With DFT (PBEsol), we obtain for Sc2GaTe (Cmcm) a N(E) within ~0.2 eV of E$_{F}$ of 0.690 states/eV per atom.

With r2SCAN+rVV10, we obtain for C$_{9}$H$_{9}$N$_{5}$O (P$\bar{1}$) an electron effective mass at 12° from [1$\bar{1}$$\bar{1}$] of 2.0 m_0, an electron effective mass at 21° from [110] of 3.9 m_0 and an electron effective mass at 25° from [1$\bar{1}$1] of 28 m_0.

As measured, CuAl2O4 (spinel, Fd-3m) has a density of 4.6 g/cm³ (X-ray density). Calculations on CuAl$_{2}$O$_{4}$ (P1) with r2SCAN+U yield an energy above hull (E$_{hull}$) of 69 meV/atom and a ρ$_{calc}$ of 4.57 g/cm³.

Calculations on a (021)-oriented PrYbSe$_{3}$ surface (Cmcm) (terminated by half a layer of Yb, with Se beneath) with r2SCAN+rVV10 yield a mean tensile surface stress (τ$_{11}$ + τ$_{22}$)/2 of -0.3 N/m.

With r2SCAN meta-GGA, we obtain for La$_{2}$Au$_{3}$Ga$_{2}$ (Cmcm) a reflectivity for light of wavelength 450 nm of 50 %, a reflectivity for light of wavelength 550 nm of 55 %, a reflectivity for light of wavelength 633 nm of 56 % and a reflectivity for light of wavelength 650 nm of 56 %.

With r2SCAN meta-GGA, we obtain for ZrHfSnS$_{6}$ (P3m1) (in the ZrHfSnSe$_{6}$ lattice) a calculated smallest valence-to-conduction band gap at the same k-point of 1.967 eV.

Calculations on K migration by the vacancy mechanism in KCl (rock-salt, charge -1) with r2SCAN meta-GGA yield a hopping barrier ΔE$_{m}$ for the shortest site-to-site jump (4.45 Å) of 0.67 eV.

Experimentally, RbFe2F6 (Pnma) has a volume of 14.78 Å³/atom (296 K, diffraction). With r2SCAN+U, we obtain for RbFe$_{2}$F$_{6}$ (Pnma) a V/N of 15 Å³ per atom.